Simulation summary

Crystal & Space group & System & Theory & Remark & Result & measured \\
\hline
RbPb$_{2}$BiCl$_{8}$ & P2/m, No. 10 & - & r²SCAN+rVV10 & - & electron effective mass for density of states calculations 1.9 m0; effective density of states for electrons at room temperature 6.4e+19 cm^-3; energy of the next conduction band above the lowest one 0.02 eV; hole effective mass 1.0 m0; valence-band density-of-states effective mass 0.98 m0; effective valence band density of states (300 K) 2.4e+19 cm^-3 & - \\
ZrSn$_{4}$O$_{10}$ & P$\bar{1}$, No. 2 & - & r²SCAN & - & crystal density 6.55 g cm⁻³; formation energy ΔE$_{cp}$ relative to the most competing phases 28 meV atom⁻¹; cohesion energy 5.36 eV per atom & - \\
BiScO3 & R3c & - & HSE06 with spin-orbit coupling & - & single-axis share of the spin texture at the conduction band minimum in HSE06 93 %; conduction-band-edge spin splitting calculated with HSE06 243 meV; HSE06 band gap including spin-orbit coupling 3.82 eV; HSE06 spin splitting at the valence band maximum 11 meV; linear spin-splitting coefficient at the conduction band minimum (HSE06) 1.03 eV Å; overall uniaxial spin fraction at the conduction band minimum in HSE06 91 % & - \\
Ba$_{3}$CaRh$_{2}$O$_{9}$ & C2/c, No. 15 & - & r²SCAN & - & avg. Bader charge (Ba) 1.62 e; avg. Bader charge (Ca) 1.55 e; avg. Bader charge (Rh) 1.77 e; avg. Bader charge (O) -1.10 e & - \\
SrNpZrO$_{6}$ & P$\bar{3}$1c, No. 163 & - & r²SCAN+U & - & magnetisation μ$_{0M}$ 0.082 T & - \\
hexagonal antiperovskite Ba$_{3}$SbN & - & mobile holes (h⁺) & r²SCAN+SOC & The undoped crystal's own electrons and holes change the coefficient by 10 μV/K or more up to 10¹⁸ per cm³ at 900 K, and the second set's often at heavier doping and lower temperature too. Those values hang on the gap, and on giving electrons and holes the same relaxation time. r2SCAN usually makes a gap too narrow. HSE06 gives these bands a gap of 1.30 eV & S (300 K, doping 1e+18 cm⁻³) 336 uV/K; S (300 K, doping 1e+19 cm⁻³) 160 uV/K; S (300 K, doping 1e+20 cm⁻³) 68 uV/K; S (300 K, doping 1e+21 cm⁻³) 45 uV/K & - \\
Ba$_{3}$Au$_{4}$Sb$_{2}$ & C2/m, No. 12 & - & r²SCAN+rVV10 & - & elastic modulus c$_{11}$ 80.9 GPa; elastic modulus c$_{12}$ 42.3 GPa; elastic modulus c$_{13}$ 33.1 GPa; elastic modulus c$_{22}$ 109 GPa; elastic modulus c$_{23}$ 43.9 GPa; elastic modulus c$_{33}$ 81.7 GPa & - \\
face-centered cubic Au(110)/rhombohedral KDyS$_{2}$(10$\bar{1}$4) & - & - & r²SCAN+rVV10 with HSE06 band edges & this method failed a lab check: a barrier's change between two metals on one substrate; 4f levels left out & electron Schottky barrier 1.09 eV; hole Schottky barrier 2.07 eV & - \\
TmMoO$_{4}$F & P2$_{1}$/c, No. 14 & - & r²SCAN & - & modulus of rigidity 44.8 GPa; modulus of elasticity 117 GPa; lateral contraction ratio ν 0.30; crystal density 6.15 g cm⁻³; hydrostatic bulk modulus 99.7 GPa; universal elastic anisotropy (A$_{U}$) 0.10 & - \\
SrLiAs & P6$_{3}$/mmc, No. 194 & - & PBEsol & - & bulk modulus K 43 GPa & - \\
ilmenite CoMnO$_{3}$ & - & - & r²SCAN & - & bulk modulus K 204 GPa & - \\
Y$_{2}$ZnRhO$_{6}$ & P2$_{1}$/c, No. 14 & - & PBEsol+U & - & total (electronic + ionic) dielectric constant 23.1 & - \\
YCoP & P63/mmc & - & r²SCAN & - & bulk modulus K 131 GPa & - \\
AgCoTe$_{2}$ & R$\bar{3}$m, No. 166 & - & r²SCAN+rVV10 & - & ΔH$_{f}$ -0.01 eV per atom & - \\
NiSi$_{2}$(111) contact to Si(111) in the type-A epitaxial orientation, with antimony substituted for silicon at the interface & - & impurity sheet density 1.95×10¹⁴ cm⁻² & HSE06 & a nearly equal site gives another shift; a lone dopant may differ; an idealized interface; the same calculation in r2SCAN failed its lab check & site energy w.r.t. the main interface site (substitutional, bulk-like Si) 0.71 eV; site energy when replacing a host atom in the third silicon atomic layer, with the main interface site taken as zero 0.43 eV; energy of the substitutional solute in the first atomic layer on the Si side, relative to the primary interface site 0.15 eV; energy change on moving the impurity from the main interface site to the Si site in the first atomic layer of NiSi$_{2}$ 0.00 eV; E(Si site, bulk NiSi$_{2}$) − E(main interface site) 1.31 eV & - \\
RuFeSi & Cmcm, No. 63 & - & TM & - & density of states within about 0.4 eV of the Fermi energy 0.827 states/eV per atom; spin polarization near the Fermi level -18.34 %; maximum local spin moment 1.913 Bohr magnetons & - \\
C$_{28}$H$_{18}$Br$_{4}$CoF$_{2}$N$_{2}$O$_{2}$ & C2, No. 5 & - & r²SCAN+rVV10 & - & magnetisation μ$_{0M}$ 0.054 T & - \\
CdZnTe2 & Cm & - & r²SCAN+SOC & - & intrinsic Seebeck coefficient at 600 K with DOS scattering -1009 uV/K; intrinsic Seebeck coefficient at 900 K with DOS scattering -676 uV/K & - \\
BaB6 & Pm-3m & - & revTPSS & - & average volume per atom 10.9 Å^3/atom & volume 11.11 Å³/atom (diffraction) \\
BaCoSiO$_{6}$ & P312, No. 149 & in the BaIrSiO$_{6}$ lattice & HSE12s & doubtful: the run may have ended in a false, metastable or unconverged electronic or spin state & calculated band gap E$_{g}$ 0.00 eV & - \\
RbLaGeSe$_{4}$ & P2$_{1}$, No. 4 & - & r²SCAN+rVV10 & - & avg. Bader charge (Rb) 0.83 e; avg. Bader charge (La) 1.87 e; avg. Bader charge (Ge) 1.00 e; avg. Bader charge (Se) -0.93 e & - \\
In$_{2}$Ga$_{3}$Al$_{2}$As$_{7}$ & R3m, No. 160 & - & GFN1-xTB (tight binding) & - & average volume per atom 23.8 Å^3/atom & - \\
Hf$_{2}$SnP & R3m, No. 160 & - & r²SCAN & - & DOS at E$_{F}$ with SOC 0.32 per eV per atom & - \\
Ba$_{3}$Fe$_{2}$PtO$_{9}$ (10$\bar{1}$0) & P6$_{3}$mc, No. 186 & outermost layer half a layer of Ba$_{2}$Fe$_{2}$, subsurface O & r²SCAN & - & surface energy per unit area 1.04 J/m^2 & - \\